Al8Ta6O27F (P1, #1)
functional: r²SCAN
main component Vzz of the EFG tensor at F: -4.66 ×10²¹ V/m²
EFG asymmetry (F): 0.00

Y8Si3Te4S (R-3m, #166)
functional: r²SCAN+rVV10
average Y Bader charge: 1.72 e
average Si Bader charge: -2.17 e
average Te Bader charge: -1.41 e
average S Bader charge: -1.60 e

PbZrO3 (Pnma), holes
functional: r²SCAN with spin–orbit coupling
300 K Seebeck coefficient when doped to 1e+18 carriers per cubic centimeter: 591 μV K⁻¹
300 K Seebeck coefficient when doped to 1e+19 carriers per cubic centimeter: 394 μV K⁻¹
300 K Seebeck coefficient when doped to 1e+20 carriers per cubic centimeter: 207 μV K⁻¹
300 K Seebeck coefficient when doped to 1e+21 carriers per cubic centimeter: 70 μV K⁻¹

Pb3SnO6 (R-3, #148), uniaxially strained by -1% along [11-20]
functional: PBEsol
strain energy per atom: 0.583 meV per atom
stress along the uniaxial loading direction (positive for tension): -1.278 GPa

monolayer BiOBr on TiSe2
functional: r²SCAN+rVV10
unrelaxed interfacial cleavage energy: 0.224 J m-2
vertical distance between the monolayer and the surface: 3.408 angstrom
work function Φ of the contact: 5.445 eV
vacuum level change (sheet-covered minus bare surface): -0.085 eV

C4H14N16O2 (P-1, #2)
functional: r²SCAN+rVV10
hole effective mass at 2 degrees from the crystallographic a direction: 4.5 m_0
hole effective mass mh* at 8° to the [111] axis: 26 m_0

Zn3BeTe4 (I-42m)
functional: r²SCAN and r²SCAN+rVV10
remark: signs depend on the cell's orientation
bare electronic contribution to r63: 2.48 pm/V
bare electronic contribution to r41: 2.51 pm/V

BiAlTeO6 (P312, #149)
functional: r²SCAN
Kurtz–Perry effective second-harmonic generation coefficient dKP: 2.31 pm/V
largest nonlinear optical coefficient d with fundamental and second harmonic polarised in the same direction: 3.34 pm/V
Miller δ: 0.057 pm/V

ReO3-type ScF3
functional: r²SCAN
bulk/shear modulus ratio: 2.25
longitudinal speed of sound: 7.79 km s⁻¹
speed of sound (transverse waves): 4.12 km s⁻¹
Debye velocity: 4.60 km s⁻¹
Debye temperature: 540 K
minimum phonon thermal conductivity: 1.4 W/m·K

Hf2TiSe6 (R-3, #148)
functional: rev-vdW-DF2
DOS near EF (about ±0.2 eV): 0.144 states/eV per atom

Ca2YMgSe4 (P2/m)
functional: r²SCAN
single-crystal elastic constant C46: 13.5 GPa

La2MnPt3As4 (P-4m2), no spin
functional: PBEsol
atomic volume: 18.6 A^3/atom

LiHSO4 (P21/c, #14), (011) surface plane, outermost layer HO, subsurface O, from the bulk band edges
functional: r²SCAN+rVV10
surface ionization potential (IP): 8.21 eV

HfMoSe3Te (P3m1, #156)
functional: revTPSS
calculated Eg: 0.00 eV

Ba2ZnSb2 (Ibam, #72)
functional: r²SCAN+rVV10
ρ: 5.46 g/cc
energy relative to competing phases: -58 meV per atom
E_coh per atom: 3.42 eV per atom

PbTaNO2 (Imma, #74)
functional: PBEsol
E_f: -1.67 eV per atom

LaYAg2Sn2 (P3m1)
functional: r²SCAN
bulk modulus B0: 72 GPa

AgInHfS3 (Cmcm, #63)
functional: r²SCAN
convex hull distance ΔE_hull: 71 meV per atom
E_coh per atom: 4.48 eV per atom
ρ: 5.91 g/cc
formation enthalpy with spin-orbit coupling: -1.064 eV per atom

CsSbF6 (R-3, #148), mobile electrons
functional: HSE06 with spin–orbit coupling
peak thermoelectric power factor per relaxation time at 300 K: 3.6 ×10¹⁰ W/(m K² s)
peak thermoelectric power factor per relaxation time at 600 K: 9.4 ×10¹⁰ W/(m K² s)
peak thermoelectric power factor per relaxation time at 900 K: 16 ×10¹⁰ W/(m K² s)

Y3ScRu8 (R3m, #160)
functional: r²SCAN
atomic volume: 17.3 A^3/atom

Sn3O4 (Pbam, #55)
functional: r²SCAN
remark: without LO-TO splitting
highest optical phonon frequency at Γ: 625 cm⁻¹
expt.: Sn3O4 (monoclinic, P21/c): highest zone-centre phonon 700 cm⁻¹ (film, 295 K, Raman)

hexagonal Si3N4(0001) deposited on cubic Xe(111), fit 2
functional: r²SCAN+rVV10 with HSE06 band edges
ΔEv (Si3N4 relative to Xe): 2.34 eV
ΔEc (Si3N4 relative to Xe): 1.16 eV

CaIn5 (Immm, #71)
functional: r²SCAN
ρλ along the worst axis: 13.3 ×10⁻¹⁶ Ω m²

Bi2MgTiO6 (R3, #146)
functional: r²SCAN
bulk modulus B0: 100 GPa

La5Te5S (C2/m, #12)
functional: r²SCAN+rVV10
unscreened free-electron (Drude) plasma energy: 3.09 eV
lowest principal unscreened plasma frequency: 2.60 eV
position of the lowest plasmon resonance: 1.33 eV
transparency window width above the plasmon energy: 0.08 eV
fraction of incident sunlight absorbed by an opaque specimen: 67 %
visible transmittance T_vis at a film thickness of 10 nm: 68 %

CuAlSeS (I212121, #24), Vac_Se, at the defect's most favorable μ limit
functional: r²SCAN with HSE06 band edges
formation energy in the +2 charge state with the Fermi level at the valence band maximum: 1.20 eV
formation energy in the +1 charge state with the Fermi level at the valence band maximum: 2.69 eV
formation energy in the 0 charge state with the Fermi level at the valence band maximum: 2.32 eV
formation energy in the -1 charge state with the Fermi level at the valence band maximum: 4.17 eV
formation energy in the -2 charge state with the Fermi level at the valence band maximum: 6.70 eV

CuSiAsTe (R3m)
functional: TM
DOS near EF (about ±0.2 eV): 0.298 states/eV per atom
Fermi-surface average of vF: 4.057 10⁵ m/s

MgAl2SiN4 (P21)
functional: r²SCAN+rVV10
E_f: -1.53 eV per atom

orthorhombic Ag3AsS4(010) on top of cubic AlP(111)A
functional: r²SCAN+rVV10
work of separation: 1.15 J m-2
minimum interfacial distance: 2.32 angstrom
dipole-induced potential shift at the interface: 0.62 eV

Mg3GePo4 (Pm-3m, #221), (211) surface plane
functional: r²SCAN
remark: perhaps lowered by a distortion
surface energy: 0.36 J m-2

CaCuAs (P63/mmc, #194), 300 K
functional: r²SCAN
single-grain lattice thermal conductivity κl (a axis, 100 nm grain): 4.7 W/m·K
grain-interior phonon thermal conductivity parallel to b at 100 nm grain size: 4.7 W/m·K
κL along c in a single 100 nm grain: 2.3 W/m·K

CaZnPb (P63mc, #186)
functional: r²SCAN
energy width ΔE of the hyperbolic window: 0.00 eV
avg. Im ε_inter for λ from 800 to 2500 nm: 14